Computed values

crystal & space group & case & method & remark & result \\
\hline
monoclinic K2TlInO4 & No. 10 & - & vdW-DF3-opt1 & - & calculated largest energy gap near the Fermi level 1.280 eV; calculated occupied-unoccupied gap 1.280 eV \\
tetragonal Al2GeTe & No. 122 & temperature: 300, mass of: Al, mass: 9.0 & Boltzmann equation in r²SCAN, with Al's mass set to 9 & - & average lattice thermal conductivity at 300 K (BTE, r2SCAN) with the atomic mass of one element changed 29.08 W/m-K; largest principal value of the r2SCAN BTE lattice thermal conductivity tensor at 300 K with the mass of one element artificially altered 30.26 W/m-K; smallest principal component of the lattice thermal conductivity tensor at 300 K from the Boltzmann transport equation with r²SCAN and a modified mass for one element 26.73 W/m-K; ratio of maximum to minimum directional lattice thermal conductivity at 300 K from the Boltzmann transport equation with r2SCAN and an altered atomic mass for one element 1.13; κ_lat (avg., isotopically pure, 300 K, r2SCAN-BTE, mass of one element modified) 33.54 W/m-K; mean fractional linewidth ⟨Γ/ω⟩ at T = 300 K from the phonon BTE (r2SCAN, one element assigned a different mass) 0.48 % \\
rhombohedral Na2InBiI6 & No. 146 & arsenic at the bismuth position (As_Bi), 1 in 4 & r²SCAN & - & energy of substitution 1.55 eV \\
monoclinic CsKScBiS4 & No. 10 & - & r²SCAN & - & ρ 4.288 g/cm3; average nearest-neighbor distance 2.834 angstrom; lattice parameter a 7.031 angstrom; unit-cell parameter b 3.985 angstrom; cell parameter along the c axis 7.986 angstrom; interaxial angle β in the conventional cell 106.4 ° \\
rhombohedral MgGeN2 & No. 166 & - & PET-OMAD-S (machine-learned potential) & - & Debye temperature from elastic constants 818.6 K \\
triclinic Sn3Si4C3 & No. 1 & neutral vacancy on the carbon sublattice (V_C) (site 3 of 3), 30-atom cell & GGA-PBEsol & - & mean density of states in a window of roughly ±0.4 eV centred on E_F 0.263 states/eV per atom \\
PdCu4Sb & F-43m & at 12 GPa & MACE-MPA-0 (machine-learned potential) & - & lowest ω_opt(Γ) (< 0 if imaginary) 64.86 cm-1 \\
C15H15IN2O4 & Cc & - & r²SCAN+rVV10 shifted to the HSE06 gap & - & real part of the refractive index for E ∥ b at 589 nm 1.69; RI at 589 nm (5° from the c axis) 1.90; refractive index nearly perpendicular to (100) at a wavelength of 589 nm 2.27 \\
tetragonal CdIn2GeAs4 & No. 121 & - & r²SCAN+rVV10 & - & band gap pressure coefficient 89.3 meV/GPa; calculated volume deformation potential of the band gap a_V -5.51 eV; calculated hydrostatic deformation potential of the lowest direct gap (dE/d ln V) -5.51 eV; B 61.7 GPa \\
cubic Ge(SeO3)2 & No. 205 & hydrogen interstitial defect (H_i) & HSE & - & (+/0) level relative to the valence band maximum 3.46 eV; donor ionization energy (+/0) 1.63 eV; acceptor ionization energy (0/-) 3.96 eV; (0/-) level's depth below the conduction band minimum 1.13 eV \\
hexagonal La3PdGa3Ge2 & No. 189 & - & r²SCAN & - & interband imaginary permittivity ε″ at 0.5 eV 24; interband imaginary permittivity ε″ at 0.75 eV 22; interband imaginary permittivity ε″ at 1 eV 30; interband imaginary permittivity ε″ at 1.25 eV 28; interband imaginary permittivity ε″ at 1.5 eV 30; interband imaginary permittivity ε″ at 2 eV 28 \\
Rb2Mg2BiAs & P4mm & - & r²SCAN+rVV10 & - & mean Rb Bader volume 31.1 Å3; mean Mg Bader volume 7.8 Å3; mean Bi Bader volume 59.6 Å3; mean As Bader volume 52.1 Å3 \\
monoclinic Ag2VO3(OH) & No. 4 & - & optB88-vdW & - & formation energy from the elements -1.37 eV per atom \\
monoclinic Rb2Bi2(SeO3)3F2 & No. 8 & neodymium at the bismuth position (Nd_Bi), site 2a at 0.12 0 0.52, in the growth that favours it most & r²SCAN with HSE06 band edges & further charges may be stable; Its formation energy is below zero at every Fermi level, so either the crystal takes up this defect in bulk, or a competing phase that would limit it isn't listed & defect formation energy with E_F halfway between the VBM and CBM -0.26 eV \\
BaTi4Se8 & R-3m & - & r²SCAN+rVV10 & - & (ρλ)_max (worst transport axis) 712 ×10⁻¹⁶ Ω m²; transport spin polarization P_t 89 % \\
Mg3(PO4)2 & P-1 & - & a hybrid's calculation of manganese's light (HSE06 ΔSCF on r²SCAN+U's structure, scaled to measurement) & - & Mn²⁺ emission energy 1.8 eV \\
SrPd3AgAu & P-6m2 & - & r²SCAN & - & shear elastic modulus 44.9 GPa; modulus of elasticity 118 GPa; Poisson ratio 0.32; ρ 10 g/cm3; B 105 GPa; universal anisotropic index 0.16 \\
Na2CaS3 & P-1 & - & r²SCAN & - & mean atoms-in-molecules (AIM) charge on Na 0.86 e; mean atoms-in-molecules (AIM) charge on Ca 1.50 e; mean atoms-in-molecules (AIM) charge on S -1.07 e \\
cubic Cs2NaMoBr6 & No. 225 & - & HSE & - & calculated min. direct gap 3.10 eV \\
tetragonal Y5Mg4Au & No. 123 & - & r²SCAN & - & mean atoms-in-molecules (AIM) charge on Y 1.16 e; mean atoms-in-molecules (AIM) charge on Mg -0.89 e; mean atoms-in-molecules (AIM) charge on Au -2.23 e \\
a-Co0.79Fe0.11Y0.1 & - & - & r²SCAN & a learned potential made the glass & c_v (harmonic, 500 K) 0.394 J g⁻¹ K⁻¹; c_v (harmonic, 600 K) 0.398 J g⁻¹ K⁻¹ \\
orthorhombic Rb2Mn3Se4 & No. 72 & - & r²SCAN+rVV10 & - & number of electrons in occupied 4p states per Rb atom 6.0; DOS-weighted average of E − E_VBM over occupied Rb 4p states -10.97 eV; number of electrons in occupied 3d states per Mn atom 5.4; DOS-weighted average of E − E_VBM over occupied Mn 3d states -2.49 eV; number of electrons in occupied 4p states per Se atom 5.1; DOS-weighted average of E − E_VBM over occupied Se 4p states -2.32 eV \\
Ga9Sb7Se9 & P3 & - & r²SCAN+D4 & - & atomic volume 29.7 A^3/atom \\
monoclinic AuSiTe & No. 12 & - & HSE & - & calculated band-gap energy (incl. SOC) 0.00 eV \\